First-principles data

DFT (PBEsol) gives NpTe$_{2}$ [P4/nmm, tetragonal] a V/N of 27.3 Å3/atom.
DFT (r2SCAN) predicts that monoclinic Ga$_{2}$O$_{3}$ has a V/N of 10.5 Å3/atom. In the lab, Ga2O3 (C2/m) shows a volume of 10.44 Å³/atom (273 K, diffraction).
DFT (PBEsol) predicts that CdCaC$_{4}$N$_{4}$S$_{4}$ [C2, monoclinic] has a V/N of 19.2 Å3/atom.
r2SCAN+rVV10 predicts that BaAg2GeSe2S2 [C2] has a V/N of 24.8 Å3/atom.
DFT (r2SCAN) predicts that Sn$_{4}$Pt$_{2}$La$_{3}$ [C2/m, monoclinic] has a V/N of 26.5 Å3/atom.
DFT (r2SCAN) predicts that Ru$_{5}$Sr$_{2}$B$_{4}$ [Fmmm, orthorhombic] has a V/N of 14.5 Å3/atom.
DFT (r2SCAN) predicts that AuPdNiTi [I-4m2, tetragonal] has a V/N of 14.4 Å3/atom.
PET-OMAD-S (machine-learned potential) gives BiPbRb [P6$_{3}$mc, hexagonal] ((11-20)-plane biaxial strain: +3%) a V/N of 42.9 Å3/atom.
DFT (PBEsol) gives PdNb$_{4}$ [Fmmm, orthorhombic] a V/N of 16.8 Å3/atom.
PET-OMat-S (machine-learned potential) gives RuMn$_{4}$Nb$_{5}$ [P4/mmm, tetragonal] ((001)-plane biaxial strain: +2%) a V/N of 15.2 Å3/atom.
DFT (r2SCAN) predicts that AlLi$_{5}$S$_{4}$ [P2$_{1}$/m, monoclinic] has a V/N of 16.6 Å3/atom.
PET-OMat-S+D3(BJ) (machine-learned potential) gives Li$_{3}$SbSe$_{4}$ [I-42m, tetragonal] a V/N of 24.1 Å3/atom.
DFT (PBEsol) gives CdHg3ZnTe5 [Imm2] (at 2 GPa) a V/N of 31.7 Å3/atom.
DFT (PBEsol) predicts that ZnVTi$_{2}$ [Cmmm, orthorhombic] has a V/N of 14.8 Å3/atom.
DFT (r2SCAN) predicts that CoTbSi [Pnma, orthorhombic] has a V/N of 16.7 Å3/atom.
PET-OMat-S (machine-learned potential) gives CdMgLi$_{2}$N$_{2}$ [R3m, rhombohedral] a V/N of 11.7 Å3/atom.
DFT (r2SCAN) predicts that Mn$_{4}$BaO$_{8}$ [I4/m, tetragonal] has a V/N of 10.9 Å3/atom.
DFT (r2SCAN) gives GaCuRhMn [F-43m, cubic] a V/N of 13.4 Å3/atom.
DFT (r2SCAN) predicts that Lu$_{2}$Sr$_{2}$O$_{5}$ [P-3m1, trigonal] has a V/N of 14.7 Å3/atom.
hybrid DFT (HSE06) predicts that kesterite-type SnZnCu$_{2}$Se$_{4}$ ((100)-plane biaxial strain: +1%) has a V/N of 23.6 Å3/atom. As measured, unstrained SnZnCu2Se4 (I-42m) has a volume of 22.93 Å³/atom (diffraction).
DFT (PBEsol) gives Co$_{2}$ScBSi [I4mm, tetragonal] a V/N of 11.4 Å3/atom.
HSE06+D3 gives MoSe$_{2}$ [P-6m2, hexagonal] (1 GPa) a V/N of 20.2 Å3/atom.
BEEF-vdW gives HgLaMg$_{2}$P$_{3}$ [P6$_{3}$/mmc, hexagonal] a V/N of 24.5 Å3/atom.
hybrid DFT (HSE06) predicts that YLaMg [I4mm, tetragonal] has a V/N of 31.8 Å3/atom.
hybrid DFT (HSE06) predicts that Cs$_{2}$Sb [Pnma, orthorhombic] (remark: it relaxed far from the starting structure) has a V/N of 50.0 Å3/atom. In experiments on it, the volume is 46.27 Å³/atom (diffraction).
r2SCAN+rVV10 gives CuCsCl$_{6}$ [P-1, triclinic] a V/N of 28.6 Å3/atom.
r2SCAN+rVV10 gives SrLiB$_{3}$S$_{6}$ [Cc, monoclinic] a V/N of 20.5 Å3/atom. Experimentally, it has a volume of 20.75 Å³/atom (diffraction).
DFT (PBEsol) predicts that NbTaAsP [Imm2, orthorhombic] has a V/N of 16.3 Å3/atom.
r2SCAN+U+rVV10 predicts that Cl₆MnRbTi [C2/c] has a V/N of 28.8 Å3/atom.
DFT-LDA predicts that InCuZnMgS$_{4}$ [I-4, tetragonal] has a V/N of 20.1 Å3/atom.
DFT (r2SCAN) gives RhNi$_{3}$Ge$_{2}$ [Pmc2$_{1}$, orthorhombic] a V/N of 12.3 Å3/atom.
DFT (PBEsol) predicts that delafossite CoPtO$_{2}$ (+1.5% axial strain in the [0001] direction) has a V/N of 10.1 Å3/atom.